* Ca2 Ga2 H2 O8 Si1 [I4̄2m]: r2SCAN calculated smallest valence-to-conduction band separation at the same k-point 4.36 eV
* alpha-silver aluminate: HSE06 calculated smallest valence-to-conduction band separation at the same k-point 4.16 eV, calculated band-gap energy (incl. SOC) 2.79 eV; vs expt.: optical gap = 3.6 eV (powder, diffuse reflectance)
* Sc2 Sn1 Te4 [C2/m]: HSE06 calculated smallest valence-to-conduction band separation at the same k-point 1.06 eV
* I1 S1 Sm1 [R3̄m]: r2SCAN+rVV10 (remark: 4f levels left out) calculated smallest valence-to-conduction band separation at the same k-point 3.02 eV, calculated band-gap energy (incl. SOC) 2.58 eV, calculated lowest direct bandgap including spin-orbit interaction 2.91 eV
* Ir1 S3 Sb1 [Pnma]: r2SCAN calculated smallest valence-to-conduction band separation at the same k-point 1.37 eV
* Cu2 O6 Se2 Tl1 [P1̄]: HSE06 calculated smallest valence-to-conduction band separation at the same k-point 0.44 eV
* Sr(OH)Br·4H₂O [P1̄]: HSE06 calculated smallest valence-to-conduction band separation at the same k-point 5.52 eV, calculated band-gap energy (incl. SOC) 5.46 eV
* In1 S2 Sn1 [P1̄]: HSE06 calculated smallest valence-to-conduction band separation at the same k-point 1.08 eV, calculated band-gap energy (incl. SOC) 0.84 eV, calculated lowest direct bandgap including spin-orbit interaction 1.06 eV
* C₂₀H₁₀O₂ [C2/c]: HSE06 calculated smallest valence-to-conduction band separation at the same k-point 2.55 eV, calculated band-gap energy (incl. SOC) 2.55 eV
* Ba1 Be2 F8 K2 [R3̄m]: HSE06 calculated smallest valence-to-conduction band separation at the same k-point 9.80 eV, calculated band-gap energy (incl. SOC) 9.72 eV
* ordered In₀.₅GaAl₀.₅O₃ [Cm]: HSE06 calculated smallest valence-to-conduction band separation at the same k-point 4.11 eV, calculated band-gap energy (incl. SOC) 4.01 eV
* H2 Li1 O4 V1 [P2₁]: HSE06 calculated smallest valence-to-conduction band separation at the same k-point 5.43 eV